First-principles data

Crystal  Space group  System  Method  Remark  Result  experiment
tetragonal Ti2AuSn  I4/mmm, tetragonal  -  DFT-r2SCAN  -  imaginary dielectric function ε2 (interband only) at 0.5 eV 16; imaginary dielectric function ε2 (interband only) at 0.75 eV 20; imaginary dielectric function ε2 (interband only) at 1 eV 22; imaginary dielectric function ε2 (interband only) at 1.25 eV 25; imaginary dielectric function ε2 (interband only) at 1.5 eV 26; imaginary dielectric function ε2 (interband only) at 2 eV 21  -
SiO2  P212121  -  DFT-r2SCAN  -  mh* (∥ b) 2.4 m₀; c-axis hole effective mass 11 m₀; effective hole mass parallel to a 25 m₀  -
orthorhombic Sc3CoNi2  Cmmm, orthorhombic  -  DFT-r2SCAN  -  magnetic moment per atom 0.2 μB/atom  -
Pb2MnTeO6  Fm-3m  -  r2SCAN+U  -  volume 13 A^3/atom  -
monoclinic Zr3Ni2Pd2Sb4  Pm, monoclinic  p-type conduction  HSE06 + spin-orbit coupling  -  absolute Seebeck coefficient S(T = 300 K) at doping level N = 1e+18 cm⁻³ -17 uV/K; absolute Seebeck coefficient S(T = 300 K) at doping level N = 1e+19 cm⁻³ -16 uV/K; absolute Seebeck coefficient S(T = 300 K) at doping level N = 1e+20 cm⁻³ -14 uV/K; absolute Seebeck coefficient S(T = 300 K) at doping level N = 1e+21 cm⁻³ 9 uV/K  -
tetragonal MgNi4Al8  I4/mmm, tetragonal  -  DFT-r2SCAN  -  width of the photon-energy range with hyperbolic dispersion 0.00 eV; absorptive part ε2 of the interband dielectric function averaged from 800 to 2500 nm 47  -
monoclinic MnPd6Au2  C2/m, monoclinic  -  DFT-PBEsol  -  volume 15 A^3/atom  -
tetragonal RaBr2F8  I-4, tetragonal  -  DFT-r2SCAN  -  energy above the convex hull 0.0 meV atom⁻¹; cohesive energy Ec 2.87 eV/atom; crystal density 4.56 g/cc; spin-orbit-corrected formation energy per atom -1.850 eV/atom  -
monoclinic BiInO4  P2/c, monoclinic  -  DFT-r2SCAN  -  average vibrational frequency of the bismuth atoms 152 cm-1; average vibrational frequency of the indium atoms 167 cm-1; average vibrational frequency of the oxygen atoms 415 cm-1  -
C13H14N2  P-1  -  r2SCAN+rVV10 shifted to the HSE06 gap  -  refractive index at 589 nm in a direction 40° from the a axis 1.62; refractive index for 589 nm light polarised at an angle of 45° to the b-axis 1.86; 589 nm refractive index for polarization 11° off the c-axis 2.04  -
C17H12ClN3O5  P-1  -  r2SCAN+rVV10 shifted to the HSE06 gap  -  refractive index for 589 nm light polarised at an angle of 16° to the b-axis 1.57; 589 nm refractive index for polarization 29° off the c-axis 2.00; refractive index at 589 nm in a direction 56° from the a axis 2.35  -
orthorhombic Zr4PdCu3  Pmm2, orthorhombic  -  DFT-r2SCAN  -  E_f -0.3 eV/atom  -
Ba2GaNbO6  P4/mmm  -1.6% uniaxial strain along [100]  r2SCAN+D3(BJ)-ATM  -  E_strain 2.855 meV atom⁻¹; uniaxial stress (tension positive) -4.408 GPa  -
orthorhombic CsSc3F10  Pmma, orthorhombic  -  DFT-r2SCAN  -  volume 15 A^3/atom  -
trigonal La3YO6  P3m1, trigonal  -  DFT-HSE06  -  E_f -3.5 eV/atom  -
tetragonal Au2CuAl  P4/mmm, tetragonal  -  DFT-PBEsol  -  lowest zone-center optical phonon frequency (negative if imaginary) 28.49 cm-1  -
orthorhombic Sc2NiPdGa4  Amm2, orthorhombic  -  DFT-r2SCAN  -  orbital-resolved DOS at EF for Sc 3d (eV⁻¹ per Sc atom) 0.69; orbital-resolved DOS at EF for Ni 3d (eV⁻¹ per Ni atom) 0.35; orbital-resolved DOS at EF for Pd 4d (eV⁻¹ per Pd atom) 0.14; orbital-resolved DOS at EF for Ga 4s (eV⁻¹ per Ga atom) 0.023; orbital-resolved DOS at EF for Ga 4p (eV⁻¹ per Ga atom) 0.24  -
AgCd2GaSe4  I-42m  (101) surface, ending in half a plane of Ag over Se  r2SCAN+rVV10  -  Δz of surface Ag (positive away from the slab center) -1.11 Å  -
cubic ZrCrCo4  F-43m, cubic  -  DFT-r2SCAN  -  crystal density 7.97 g/cc  -
orthorhombic Cs7Au5H2  Immm, orthorhombic  -  DFT-r2SCAN  -  calculated electronic band gap 0.0 eV  -
orthorhombic Ca2BiO2(AsO4)  Cmc21, orthorhombic  nitrogen-on-oxygen substitution (N_O), on the 4a site, fractional coordinates 0, 0.18, 0.76  r2SCAN with HSE06 band edges  -  acceptor ionization energy (0/1-) 1.77 eV; (0/1-) CTL below the CBM 2.76 eV  -
monoclinic Sr2Sb2O2S3  C2/m, monoclinic  +2.4% (001) biaxial strain  DFT-HSE06  -  calculated direct band gap 1.665 eV  unstrained Sr2Sb2O2S3 (P21/c): band gap 2.44 eV (powder, diffuse reflectance)
tetragonal BaV7O9  P4/mmm, tetragonal  -  r2SCAN+U  -  magnetic moment per atom 0.0 μB/atom  -
rhombohedral In2Ga5P3As4  R3m, rhombohedral  -  LC-ωPBE  -  calculated direct band gap 5.906 eV  -
orthorhombic TaCuGe  Pnma, orthorhombic  -  DFT-r2SCAN  -  orbital-resolved DOS at EF for Ta 5d (eV⁻¹ per Ta atom) 0.16; orbital-resolved DOS at EF for Cu 3d (eV⁻¹ per Cu atom) 0.023; orbital-resolved DOS at EF for Ge 4s (eV⁻¹ per Ge atom) 0.002; orbital-resolved DOS at EF for Ge 4p (eV⁻¹ per Ge atom) 0.030  -
tetragonal Ti8MnCu3  P4/mmm, tetragonal  -  DFT-r2SCAN  -  electric field gradient Vzz at Mn -0.06 ×10²¹ V/m²; asymmetry parameter of the electric field gradient at Mn 0.00; magnitude of CQ(Mn) 0.490 MHz; maximum manganese nuclear quadrupole resonance (NQR) frequency 0.147 MHz  -
monoclinic LiTaSiO5  C2/c, monoclinic  -  DFT-HSE06  -  calculated smallest direct gap 5.45 eV; calculated fundamental gap including spin–orbit effects 5.41 eV; calculated direct band gap with SOC 5.41 eV  -
rhombohedral Mg3TeO6  R3, rhombohedral  hydrogen interstitial defect (H_i)  r2SCAN with HSE06 band edges  -  number of unpaired electrons in the +1 charge state 0.00; number of unpaired electrons in the 0 charge state 1; number of unpaired electrons in the -1 charge state 0.00  -
orthorhombic La2YAl2  Immm, orthorhombic  -  DFT-r2SCAN  metallic, and in good metals electrons carry most of the heat  bulk-to-shear modulus ratio 1.96; longitudinal sound velocity vL 4.08 km/s; shear wave velocity 2.25 km/s; average sound speed v_avg 2.50 km/s; Debye temp. 244 K; amorphous limit of the lattice thermal conductivity 0.51 W/mK  -
orthorhombic Ca2PO3N  Pnma, orthorhombic  -  DFT-r2SCAN  -  modulus of rigidity 48.8 GPa; modulus of elasticity 126 GPa; Poisson's ratio σ 0.29; crystal density 3.33 g/cc; modulus of hydrostatic compression 100 GPa; universal anisotropic index 0.61  -
monoclinic SiTe  Cm, monoclinic  -  rVV10  -  cell parameter a 5.043 Å; b 13.57 Å; lattice parameter c 4.123 Å; crystal density 4.153 g/cc; average nearest-neighbor distance ⟨dNN⟩ 2.478 Å; angle between the a and c axes of the conventional cell 118.1 degrees  -
orthorhombic Sr2Nb2SiO7  Pca21, orthorhombic  -  DFT-r2SCAN  -  bulk elastic modulus 112 GPa  -